Simulation summary

With PET-OMAD-S (machine-learned potential), we obtain for NbPt₃ [#123] a wavenumber of the lowest-lying optical phonon at the Brillouin zone centre (negative if imaginary) of 78.91 cm-1, a directionally averaged linear coefficient of thermal expansion (CTE) at 300 K of 8.626 10⁻⁶/K, a Grüneisen parameter at 300 K of 2.557, an isobaric heat capacity C_p at T = 300 K of 97.88 J/(mol K) and an entropy S at T = 298.15 K of 150.92 J/(mol K). With GGA-PBEsol, we obtain for GaAl₂P₃ [#21] a wavenumber of the lowest-lying optical phonon at the Brillouin zone centre (negative if imaginary) of 103.5 cm-1, a directionally averaged linear coefficient of thermal expansion (CTE) at 300 K of 3.470 10⁻⁶/K, a Grüneisen parameter at 300 K of 0.524, an isobaric heat capacity C_p at T = 300 K of 126.36 J/(mol K) and an entropy S at T = 298.15 K of 137.28 J/(mol K). Calculations on MgSn₂HgSe₄ [#10] with GGA-PBEsol yield a wavenumber of the lowest-lying optical phonon at the Brillouin zone centre (negative if imaginary) of 40.81 cm-1, a directionally averaged linear coefficient of thermal expansion (CTE) at 300 K of 21.18 10⁻⁶/K, a Grüneisen parameter at 300 K of 2.279, an isobaric heat capacity C_p at T = 300 K of 204.64 J/(mol K) and an entropy S at T = 298.15 K of 366.48 J/(mol K). Calculations on InAl5Sb6 [C222] with GGA-PBEsol yield a wavenumber of the lowest-lying optical phonon at the Brillouin zone centre (negative if imaginary) of 46.67 cm-1, a directionally averaged linear coefficient of thermal expansion (CTE) at 300 K of 3.962 10⁻⁶/K, a Grüneisen parameter at 300 K of 0.486, an isobaric heat capacity C_p at T = 300 K of 276.8 J/(mol K) and an entropy S at T = 298.15 K of 420.5 J/(mol K). Calculations on ScYN₂ [#164] with r²SCAN yield a wavenumber of the lowest-lying optical phonon at the Brillouin zone centre (negative if imaginary) of 90.81 cm-1, a directionally averaged linear coefficient of thermal expansion (CTE) at 300 K of 8.593 10⁻⁶/K, a Grüneisen parameter at 300 K of 1.891, an isobaric heat capacity C_p at T = 300 K of 81.20 J/(mol K) and an entropy S at T = 298.15 K of 77.64 J/(mol K). Calculations on ZrPbTe [P4/nmm] with PET-OMAD-S (machine-learned potential) yield a wavenumber of the lowest-lying optical phonon at the Brillouin zone centre (negative if imaginary) of 58.59 cm-1, a directionally averaged linear coefficient of thermal expansion (CTE) at 300 K of 11.98 10⁻⁶/K, an α_⊥c(300 K) of 12.49 10⁻⁶/K, a CTE ∥ c at 300 K of 10.96 10⁻⁶/K, a Grüneisen parameter at 300 K of 1.872 and an isobaric heat capacity C_p at T = 300 K of 74.28 J/(mol K). Calculations on RhPt₂ [#164] with GGA-PBEsol yield a wavenumber of the lowest-lying optical phonon at the Brillouin zone centre (negative if imaginary) of 79.01 cm-1, a directionally averaged linear coefficient of thermal expansion (CTE) at 300 K of 8.112 10⁻⁶/K, an α_⊥c(300 K) of 7.621 10⁻⁶/K, a CTE ∥ c at 300 K of 9.095 10⁻⁶/K, a Grüneisen parameter at 300 K of 2.473 and an isobaric heat capacity C_p at T = 300 K of 76.71 J/(mol K). Calculations on CaAl₂As₂ [#166] with PET-OMAD-S (machine-learned potential) yield a wavenumber of the lowest-lying optical phonon at the Brillouin zone centre (negative if imaginary) of 91.09 cm-1, a directionally averaged linear coefficient of thermal expansion (CTE) at 300 K of 8.601 10⁻⁶/K, an α_⊥c(300 K) of 9.109 10⁻⁶/K, a CTE ∥ c at 300 K of 7.585 10⁻⁶/K, a Grüneisen parameter at 300 K of 0.916 and an isobaric heat capacity C_p at T = 300 K of 115.10 J/(mol K). With GGA-PBEsol, we obtain for TiRuIrIn [#216] a wavenumber of the lowest-lying optical phonon at the Brillouin zone centre (negative if imaginary) of 179.5 cm-1, a directionally averaged linear coefficient of thermal expansion (CTE) at 300 K of 7.437 10⁻⁶/K, a Grüneisen parameter at 300 K of 1.982, an isobaric heat capacity C_p at T = 300 K of 95.12 J/(mol K) and an entropy S at T = 298.15 K of 126.40 J/(mol K). With GGA-PBEsol, we obtain for monoclinic wolframite ScNbO₄ a wavenumber of the lowest-lying optical phonon at the Brillouin zone centre (negative if imaginary) of 137.3 cm-1, a directionally averaged linear coefficient of thermal expansion (CTE) at 300 K of 3.821 10⁻⁶/K, a Grüneisen parameter at 300 K of 0.725, an isobaric heat capacity C_p at T = 300 K of 113.34 J/(mol K) and an entropy S at T = 298.15 K of 104.40 J/(mol K). With GGA-PBEsol, we obtain for HfZrN2O [I4mm] a wavenumber of the lowest-lying optical phonon at the Brillouin zone centre (negative if imaginary) of 166.7 cm-1, a directionally averaged linear coefficient of thermal expansion (CTE) at 300 K of 0.496 10⁻⁶/K, a Grüneisen parameter at 300 K of 0.134, an isobaric heat capacity C_p at T = 300 K of 93.30 J/(mol K) and an entropy S at T = 298.15 K of 99.55 J/(mol K). Calculations on C15 TaV2 [Fd-3m] with GGA-PBEsol yield a wavenumber of the lowest-lying optical phonon at the Brillouin zone centre (negative if imaginary) of 155.0 cm-1, a directionally averaged linear coefficient of thermal expansion (CTE) at 300 K of 6.540 10⁻⁶/K, a Grüneisen parameter at 300 K of 1.542, an isobaric heat capacity C_p at T = 300 K of 72.03 J/(mol K) and an entropy S at T = 298.15 K of 90.87 J/(mol K). With GGA-PBEsol, we obtain for GaAsO₄ [#65] a wavenumber of the lowest-lying optical phonon at the Brillouin zone centre (negative if imaginary) of 125.3 cm-1, a directionally averaged linear coefficient of thermal expansion (CTE) at 300 K of 7.340 10⁻⁶/K, a Grüneisen parameter at 300 K of 1.365, an isobaric heat capacity C_p at T = 300 K of 107.04 J/(mol K) and an entropy S at T = 298.15 K of 93.18 J/(mol K). Measurements on GaAsO4 (P3121) find a heat capacity of 118.26 J/(mol K) (298 K). Calculations on alpha-quartz SiO₂ [#154] with GGA-PBEsol yield a wavenumber of the lowest-lying optical phonon at the Brillouin zone centre (negative if imaginary) of 121.4 cm-1, an α_⊥c(300 K) of 15.47 10⁻⁶/K, a CTE ∥ c at 300 K of 11.39 10⁻⁶/K, a Grüneisen parameter at 300 K of 0.665, an isobaric heat capacity C_p at T = 300 K of 45.60 J/(mol K) and an entropy S at T = 298.15 K of 44.10 J/(mol K). Experimentally, SiO2 (P3221) has a linear thermal expansion coefficient of 13.71 10⁻⁶/K (α-quartz, single crystal, in the basal plane, 293 K), a linear thermal expansion coefficient of 6.8 10⁻⁶/K (along c, 293 K), a Grüneisen parameter of 0.71 (quartz, 298 K), a heat capacity of 44.43 J/(mol K) (alpha, 298 K) and a standard entropy of 41.84 J/(mol K) (quartz, 298.15 K). Calculations on CuAlSe₂ [#84] with GGA-PBEsol yield a wavenumber of the lowest-lying optical phonon at the Brillouin zone centre (negative if imaginary) of 43.28 cm-1, a directionally averaged linear coefficient of thermal expansion (CTE) at 300 K of -12.39 10⁻⁶/K, an α_⊥c(300 K) of -8.859 10⁻⁶/K, a CTE ∥ c at 300 K of -19.45 10⁻⁶/K, a Grüneisen parameter at 300 K of -0.326 and an isobaric heat capacity C_p at T = 300 K of 92.36 J/(mol K). Calculations on MgLu₃C [#221] with PET-OMAD-S (machine-learned potential) yield a wavenumber of the lowest-lying optical phonon at the Brillouin zone centre (negative if imaginary) of 82.55 cm-1, a directionally averaged linear coefficient of thermal expansion (CTE) at 300 K of 8.475 10⁻⁶/K, a Grüneisen parameter at 300 K of 1.136, an isobaric heat capacity C_p at T = 300 K of 115.70 J/(mol K) and an entropy S at T = 298.15 K of 179.40 J/(mol K). With GGA-PBEsol, we obtain for LiAgPtSn [#216] a wavenumber of the lowest-lying optical phonon at the Brillouin zone centre (negative if imaginary) of 126.7 cm-1, a directionally averaged linear coefficient of thermal expansion (CTE) at 300 K of 15.09 10⁻⁶/K, a Grüneisen parameter at 300 K of 2.183, an isobaric heat capacity C_p at T = 300 K of 97.00 J/(mol K) and an entropy S at T = 298.15 K of 160.36 J/(mol K). With GGA-PBEsol, we obtain for Y₄O [#221] a wavenumber of the lowest-lying optical phonon at the Brillouin zone centre (negative if imaginary) of 145.9 cm-1, a directionally averaged linear coefficient of thermal expansion (CTE) at 300 K of 13.94 10⁻⁶/K, a Grüneisen parameter at 300 K of 1.585, an isobaric heat capacity C_p at T = 300 K of 124.70 J/(mol K) and an entropy S at T = 298.15 K of 183.30 J/(mol K). With r²SCAN, we obtain for TaNiSi4 [R-3m] a wavenumber of the lowest-lying optical phonon at the Brillouin zone centre (negative if imaginary) of 115.6 cm-1, a directionally averaged linear coefficient of thermal expansion (CTE) at 300 K of 9.840 10⁻⁶/K, an α_⊥c(300 K) of 11.53 10⁻⁶/K, a CTE ∥ c at 300 K of 6.459 10⁻⁶/K, a Grüneisen parameter at 300 K of 1.954 and an isobaric heat capacity C_p at T = 300 K of 131.88 J/(mol K). With r²SCAN, we obtain for CdZr₂Al [#123] a wavenumber of the lowest-lying optical phonon at the Brillouin zone centre (negative if imaginary) of 91.22 cm-1, a directionally averaged linear coefficient of thermal expansion (CTE) at 300 K of 10.05 10⁻⁶/K, a Grüneisen parameter at 300 K of 1.506, an isobaric heat capacity C_p at T = 300 K of 96.64 J/(mol K) and an entropy S at T = 298.15 K of 135.08 J/(mol K). With GGA-PBEsol, we obtain for GaAlAsSb [P3m1] a wavenumber of the lowest-lying optical phonon at the Brillouin zone centre (negative if imaginary) of 47.73 cm-1, a directionally averaged linear coefficient of thermal expansion (CTE) at 300 K of 4.687 10⁻⁶/K, an α_⊥c(300 K) of 4.723 10⁻⁶/K, a CTE ∥ c at 300 K of 4.615 10⁻⁶/K, a Grüneisen parameter at 300 K of 0.572 and an isobaric heat capacity C_p at T = 300 K of 92.48 J/(mol K). With r²SCAN, we obtain for GaAlPBi [Pmm2] a wavenumber of the lowest-lying optical phonon at the Brillouin zone centre (negative if imaginary) of 70.88 cm-1, a directionally averaged linear coefficient of thermal expansion (CTE) at 300 K of 5.839 10⁻⁶/K, a Grüneisen parameter at 300 K of 0.727, an isobaric heat capacity C_p at T = 300 K of 90.96 J/(mol K) and an entropy S at T = 298.15 K of 129.24 J/(mol K). With GGA-PBEsol, we obtain for Mg₄SSe₂Te [#115] a wavenumber of the lowest-lying optical phonon at the Brillouin zone centre (negative if imaginary) of 47.08 cm-1, a mean high-frequency relative permittivity of 4.899, a directionally averaged linear coefficient of thermal expansion (CTE) at 300 K of 4.607 10⁻⁶/K, a Grüneisen parameter at 300 K of 0.453, an isobaric heat capacity C_p at T = 300 K of 183.60 J/(mol K) and an entropy S at T = 298.15 K of 262.64 J/(mol K). With GGA-PBEsol, we obtain for LuTe [#187] a wavenumber of the lowest-lying optical phonon at the Brillouin zone centre (negative if imaginary) of 141.1 cm-1, a directionally averaged linear coefficient of thermal expansion (CTE) at 300 K of 11.44 10⁻⁶/K, an α_⊥c(300 K) of 11.18 10⁻⁶/K, a CTE ∥ c at 300 K of 11.94 10⁻⁶/K, a Grüneisen parameter at 300 K of 1.506 and an isobaric heat capacity C_p at T = 300 K of 50.84 J/(mol K). Calculations on CaSr3S4 [P4/mmm] with r²SCAN yield a wavenumber of the lowest-lying optical phonon at the Brillouin zone centre (negative if imaginary) of 64.70 cm-1, a directionally averaged linear coefficient of thermal expansion (CTE) at 300 K of 13.32 10⁻⁶/K, an α_⊥c(300 K) of 13.86 10⁻⁶/K, a CTE ∥ c at 300 K of 12.25 10⁻⁶/K, a Grüneisen parameter at 300 K of 1.474 and an isobaric heat capacity C_p at T = 300 K of 191.28 J/(mol K). Calculations on Ta₃Cd [#65] with r²SCAN yield a wavenumber of the lowest-lying optical phonon at the Brillouin zone centre (negative if imaginary) of 45.37 cm-1, a directionally averaged linear coefficient of thermal expansion (CTE) at 300 K of 8.466 10⁻⁶/K, a Grüneisen parameter at 300 K of 1.843, an isobaric heat capacity C_p at T = 300 K of 100.68 J/(mol K) and an entropy S at T = 298.15 K of 162.96 J/(mol K). With r²SCAN, we obtain for TiO₂-B a wavenumber of the lowest-lying optical phonon at the Brillouin zone centre (negative if imaginary) of 129.8 cm-1, a directionally averaged linear coefficient of thermal expansion (CTE) at 300 K of 3.333 10⁻⁶/K, a Grüneisen parameter at 300 K of 0.783, an isobaric heat capacity C_p at T = 300 K of 55.08 J/(mol K) and an entropy S at T = 298.15 K of 49.08 J/(mol K). Experiment gives TiO2 (phase not stated) a linear thermal expansion coefficient of 8.3 10⁻⁶/K (typical commercial ceramic) and a heat capacity of 55.48 J/(mol K) (298 K). Experiment gives TiO2 (rutile, P42/mnm) a Grüneisen parameter of 1.72 (298 K, thermal, from Hill average bulk modulus, ultrasonic pulse) and a standard entropy of 49.92 J/(mol K) (298.15 K). Calculations on Ga₄P₂AsSb [#111] with r²SCAN yield a wavenumber of the lowest-lying optical phonon at the Brillouin zone centre (negative if imaginary) of 76.47 cm-1, a directionally averaged linear coefficient of thermal expansion (CTE) at 300 K of 5.768 10⁻⁶/K, a Grüneisen parameter at 300 K of 0.769, an isobaric heat capacity C_p at T = 300 K of 182.56 J/(mol K) and an entropy S at T = 298.15 K of 244.24 J/(mol K). Calculations on ZrTaN₂ [#164] with PET-OMAD-S (machine-learned potential) yield a wavenumber of the lowest-lying optical phonon at the Brillouin zone centre (negative if imaginary) of 127.4 cm-1, a directionally averaged linear coefficient of thermal expansion (CTE) at 300 K of 7.203 10⁻⁶/K, an α_⊥c(300 K) of 13.51 10⁻⁶/K, a CTE ∥ c at 300 K of -5.405 10⁻⁶/K, a Grüneisen parameter at 300 K of 1.998 and an isobaric heat capacity C_p at T = 300 K of 78.88 J/(mol K). With r²SCAN, we obtain for alpha-BiB3O6 [C2] a wavenumber of the lowest-lying optical phonon at the Brillouin zone centre (negative if imaginary) of 134.9 cm-1, a directionally averaged linear coefficient of thermal expansion (CTE) at 300 K of 13.62 10⁻⁶/K, a Grüneisen parameter at 300 K of 0.542, an isobaric heat capacity C_p at T = 300 K of 142.8 J/(mol K) and an entropy S at T = 298.15 K of 149.8 J/(mol K). As measured, BiB3O6 (C2) has a linear thermal expansion coefficient of 50.4 10⁻⁶/K (along b, 298.15 to 572.65 K, principal coefficient α2) and a heat capacity of 169 J/(mol K) (323 K). Calculations on B₃P₂Sb [#44] with GGA-PBEsol yield a wavenumber of the lowest-lying optical phonon at the Brillouin zone centre (negative if imaginary) of 171.0 cm-1, a directionally averaged linear coefficient of thermal expansion (CTE) at 300 K of 3.512 10⁻⁶/K, a Grüneisen parameter at 300 K of 0.758, an isobaric heat capacity C_p at T = 300 K of 97.32 J/(mol K) and an entropy S at T = 298.15 K of 81.72 J/(mol K). With PET-OMAD-S (machine-learned potential), we obtain for sperrylite (PtAs₂) a wavenumber of the lowest-lying optical phonon at the Brillouin zone centre (negative if imaginary) of 99.82 cm-1, a directionally averaged linear coefficient of thermal expansion (CTE) at 300 K of 7.770 10⁻⁶/K, a Grüneisen parameter at 300 K of 1.531, an isobaric heat capacity C_p at T = 300 K of 70.50 J/(mol K) and an entropy S at T = 298.15 K of 92.64 J/(mol K).